Calculated properties

Compound  Symmetry  Case  lab value  Theory  Remark  Result
YAg3P2S8  C2/c  holes  -  r2SCAN with spin–orbit coupling  -  thermopower at 600 K for a doping level of 1e+18 cm⁻³ 744 μV/K; thermopower at 600 K for a doping level of 1e+19 cm⁻³ 546 μV/K; thermopower at 600 K for a doping level of 1e+20 cm⁻³ 348 μV/K; thermopower at 600 K for a doping level of 1e+21 cm⁻³ 153 μV/K
Pb2SeBr2  R-3m  -2.4% uniaxial strain along [1-100]  -  rev-vdW-DF2  -  theoretical bandgap 1.37 eV
LiSrLa3MnO8  Amm2  -  -  hybrid DFT (HSE06)  -  theoretical bandgap 3.61 eV
Li2BaZrF8  I-4  -  -  hybrid DFT (HSE06)  -  theoretical smallest direct gap 8.45 eV; theoretical E_g^SOC 8.34 eV
wurtzite ZnSe  -  Zn 2p3/2 core electrons  -  hybrid DFT (HSE06)  -  binding energy relative to the valence band maximum 1018.24 eV
Rb2NaGaI4  P2/m  on the lattice of K2NaGaI4  -  DFT (r2SCAN)  -  lowest optical phonon frequency at Γ (imaginary shown as negative) 25.11 1/cm; mean electronic dielectric constant ε_∞ 3.611; mean long-wavelength refractive index 1.900
ZrSe3(001) with a SrSn(111) overlayer  -  -  -  r2SCAN+rVV10 with HSE06 band edges  this method failed a lab check: a barrier's change between two metals on one substrate  n-SBH 0.17 eV; p-SBH 0.78 eV
ilmenite-type CuVO3  R-3  O_i  -  r2SCAN with HSE06 band edges  -  (0/2−) charge transition level above the VBM 0.62 eV; (0/2−) charge transition level below the CBM 0.84 eV
LaNi2P2  I4/mmm  -  volume = 15.47 Å³/atom (diffraction)  DFT (LDA)  -  V/N 14.7 Å³/atom
half-Heusler HfCoSb  F-43m  -  -  r2SCAN+D4  -  enthalpy of formation -0.70 eV/atom
Pb7S5Se2  C2/m  -  -  HISS+SOC  -  theoretical maximum gap around the Fermi energy 0.320 eV; theoretical HOMO-LUMO energy gap ΔE_HL 0.320 eV
Ag2AuIn  I-4m2  -  -  DFT (r2SCAN)  -  enthalpy of formation -0.12 eV/atom
PtSi2  Cmce  -  -  DFT (r2SCAN)  -  mass density 8.99 g/cc
YRhAl  Pnma  -  -  DFT (r2SCAN)  -  mass density 6.35 g/cc; E_hull (compound itself excluded from the hull) -37 meV per atom; cohesion energy 5.34 eV/atom; Fermi-level density of states 0.55 per eV per atom
Sr3Au6Sn2Si  P-3m1  -  -  DFT (r2SCAN)  -  optical reflectivity R at 450 nm 56 %; optical reflectivity R at 550 nm 46 %; optical reflectivity R at 633 nm 52 %; optical reflectivity R at 650 nm 53 %
KBi3O4Br2  Amm2  -  -  DFT (r2SCAN)  -  energy separation ΔE to the next valence band 0.19 eV
Ba3Pt7B2  R-3m  -  -  DFT (r2SCAN)  -  real relative permittivity (n² − k²) at 633 nm -0.83; Im(ε) at 633 nm 16
Ge2S3Te  P3m1  -  -  r2SCAN-L  -  N(E) within ~0.2 eV of E_F 0.367 states/eV per atom
Zr4CuAl  P4/mcc  -  -  DFT (r2SCAN)  -  shear modulus G 20.9 GPa; E 58.8 GPa; Poisson ratio 0.41; mass density 6.29 g/cc; bulk modulus 103 GPa; elastic anisotropy index Aᵁ 0.74
NaCl-type SrO  -  Na_Sr  -  r2SCAN with HSE06 band edges  further charges may be stable  (0/−) charge transition level above the VBM 0.82 eV; (0/−) charge transition level below the CBM 3.97 eV
ZnZrNb2O8  P2  Nb_Zr  -  r2SCAN with HSE06 band edges  -  (+/0) charge transition level above the VBM 3.79 eV; (0/−) charge transition level above the VBM 4.11 eV
Cu2ZnGeSe2S2  Pmn21  Ho on Cu's site, in the growth that favours it most  -  r2SCAN with HSE06 band edges  -  formation energy at the VBM for charge state +2 1.31 eV
TiSi5O12  C2  -  -  hybrid DFT (HSE06)  -  theoretical bandgap 6.36 eV
Sr3ScIn4  P4/mmm  -  -  DFT (r2SCAN)  -  enthalpy of formation -0.52 eV/atom